First-principles data

RuNpRhO6 [P-31c] | r2SCAN+U | calculated smallest valence-to-conduction band separation at the same k-point 0.38 eV
Ruddlesden–Popper Sn2Ba3O7 | HSE | calculated smallest valence-to-conduction band separation at the same k-point 3.97 eV
CrBiI6 [C2] | HSE | calculated smallest valence-to-conduction band separation at the same k-point 1.93 eV | bandgap calculated with spin–orbit coupling (SOC) 1.58 eV
ZrHfMg2O6 [R3] | HSE | calculated smallest valence-to-conduction band separation at the same k-point 6.52 eV | crystallographic density D_x 5.97 g/cm3 | energy relative to the most stable decomposition products 60 meV atom⁻¹
FeAgBaF7 [Cc] | r2SCAN+U | calculated smallest valence-to-conduction band separation at the same k-point 1.38 eV
DyCeS3 [Pnma] | HSE (remark: 4f levels left out) | calculated smallest valence-to-conduction band separation at the same k-point 1.51 eV
KSc(SeO3)2 [Pnma] | HSE | calculated smallest valence-to-conduction band separation at the same k-point 5.45 eV | bandgap calculated with spin–orbit coupling (SOC) 5.37 eV; vs expt.: optical gap 5.4 eV (298 K, UV-vis diffuse reflectance)
elpasolite-type K2LiFeF6 [Fm-3m] | HSE | calculated smallest valence-to-conduction band separation at the same k-point 5.12 eV
TbAl3B4O12 [R32] | r²SCAN (remark: 4f levels left out) | calculated smallest valence-to-conduction band separation at the same k-point 6.26 eV
CaB2O4 [Pbcn] | HSE | calculated smallest valence-to-conduction band separation at the same k-point 7.29 eV | bandgap calculated with spin–orbit coupling (SOC) 7.12 eV
RbMnO2Cl3 [Pcca] | r2SCAN+U+rVV10 | calculated smallest valence-to-conduction band separation at the same k-point 0.92 eV
SbAs3Se6 [P21/m] | r2SCAN+rVV10 | calculated smallest valence-to-conduction band separation at the same k-point 0.78 eV | bandgap calculated with spin–orbit coupling (SOC) 0.61 eV
Ga2CuO4 [I4_1/amd] | HSE | calculated smallest valence-to-conduction band separation at the same k-point 3.08 eV
Ag2TlAsS4 [I222] | r²SCAN | calculated smallest valence-to-conduction band separation at the same k-point 1.15 eV | bandgap calculated with spin–orbit coupling (SOC) 0.92 eV
C3H6N8Na2O4 [P-1] | r2SCAN+rVV10 | calculated smallest valence-to-conduction band separation at the same k-point 3.34 eV
CsK4CuAs2 [P63/mmc] | HSE | calculated smallest valence-to-conduction band separation at the same k-point 1.13 eV | bandgap calculated with spin–orbit coupling (SOC) 1.08 eV